Calculated properties

Calculations on L12 Pt₃Sc with GGA-PBEsol yield a cell volume per atom of 15.4 A^3/atom. In the lab, Pt3Sc (Pm-3m) shows a volume of 15.45 Å³/atom (diffraction). With GGA-PBEsol, we obtain for ordered Ge₀.₇₅Si₀.₂₅ (space group P4̄m2) (+1.5% biaxial strain in the (001) plane) a cell volume per atom of 22.4 A^3/atom. With r²SCAN+rVV10, we obtain for simple cubic Bi (space group Pm-3m) a cell volume per atom of 33.8 A^3/atom. In the lab, Bi (R-3m) shows a volume of 35.38 Å³/atom (diffraction). With rev-vdW-DF2, we obtain for Ge5Si (space group P3m1) (+1.5% biaxial strain in the (11-20) plane) a cell volume per atom of 24.0 A^3/atom. With GGA-PBE, we obtain for GdRbSe₂ (space group R3̄m) a cell volume per atom of 31.9 A^3/atom. As measured, it has a volume of 30.84 Å³/atom (153 K, diffraction). Calculations on zincblende cadmium(II) sulfide with PBE+D3(BJ) yield a cell volume per atom of 25.3 A^3/atom. When CdS (F-43m) is measured, the volume is 24.81 Å³/atom (diffraction). Calculations on MgAgAs-type PtTiGe with AM05 yield a cell volume per atom of 17.4 A^3/atom. Calculations on zincblende zinc(II) sulfide (space group F4̄3m) (-1.6% uniaxial strain along [111]) with GGA-PBEsol yield a cell volume per atom of 19.0 A^3/atom. In the lab, unstrained ZnS (F-43m) shows a volume of 19.09 Å³/atom (diffraction). With HSE, we obtain for GdLaF₆ (space group P6̄m2) a cell volume per atom of 13.0 A^3/atom. Calculations on B2 YZn (space group Pm-3m) with GGA-PBEsol yield a cell volume per atom of 21.8 A^3/atom. In experiments on YZn (Pm-3m), the volume is 22.56 Å³/atom (diffraction). With GGA-PBEsol, we obtain for Cd₂Mg₂KAs₃ (space group P4̄m2) a cell volume per atom of 25.1 A^3/atom. Calculations on ordered Ge₀.₃₇₅Si₀.₆₂₅ (space group Amm2) (-2% biaxial strain in the (100) plane) with GFN1-xTB (tight binding) yield a cell volume per atom of 22.3 A^3/atom. Calculations on silicon diphosphide (space group P4̄2₁m) with HSE yield a cell volume per atom of 21.3 A^3/atom. Experiment gives SiP2 (Pa-3) a volume of 15.36 Å³/atom (diffraction). With r²SCAN+rVV10, we obtain for SnBiTe (space group P4/nmm) a cell volume per atom of 32.0 A^3/atom. With r²SCAN+rVV10, we obtain for AgBa₂RbO₄ (space group I4/mmm) a cell volume per atom of 18.1 A^3/atom. With r²SCAN, we obtain for La₄Si₂Bi (space group Cc) a cell volume per atom of 30.9 A^3/atom. Calculations on Sr2MnSbO6 (space group I4/m) with r²SCAN yield a cell volume per atom of 12.4 A^3/atom. Calculations on Li₂NaSb (space group Fm3̄m) with r²SCAN+D3(BJ) yield a cell volume per atom of 19.1 A^3/atom. With EAM (force field), we obtain for Al₅Pt (space group P4/mmm) a cell volume per atom of 15.9 A^3/atom. With r²SCAN, we obtain for CrAs2O7 (space group P-1) a cell volume per atom of 13.3 A^3/atom. Calculations on CuNiEuP₂ (space group I4̄m2) with r²SCAN yield a cell volume per atom of 15.1 A^3/atom. With r²SCAN, we obtain for fluorite-type lanthanum dihydride a cell volume per atom of 15.2 A^3/atom. Measurements on it find a volume of 15.17 Å³/atom (diffraction). With r²SCAN, we obtain for zinc hexafluorostannate (space group Pn3̄) a cell volume per atom of 14.2 A^3/atom. When ZnSnF6 (R-3) is measured, the volume is 13.55 Å³/atom (diffraction). With r²SCAN, we obtain for BaAgGe (space group P63/mmc) a cell volume per atom of 28.9 A^3/atom. Calculations on HgCa (space group R3̄m) with PET-OMAD-S (machine-learned potential) yield a cell volume per atom of 25.7 A^3/atom. With GGA-PBE, we obtain for germanium a cell volume per atom of 24.0 A^3/atom. When it is measured, the volume is 22.63 Å³/atom (298 K, diffraction). With GGA-PBEsol, we obtain for Al₆PN₅ (space group P31m) a cell volume per atom of 11.7 A^3/atom. With r²SCAN, we obtain for lanthanum oxycyanamide (space group Fmm2) a cell volume per atom of 15.6 A^3/atom. With r²SCAN+rVV10, we obtain for NiK₂Cl₆ (space group Fm3̄m) a cell volume per atom of 23.5 A^3/atom. With r²SCAN+rVV10, we obtain for BiLiTe₂ (space group Fd3̄m) a cell volume per atom of 29.3 A^3/atom. Calculations on Na₂KBP₂ (space group C2/m) with r²SCAN+rVV10 yield a cell volume per atom of 24.9 A^3/atom. With GGA-PBE, we obtain for SnPtFe (space group Amm2) a cell volume per atom of 17.4 A^3/atom.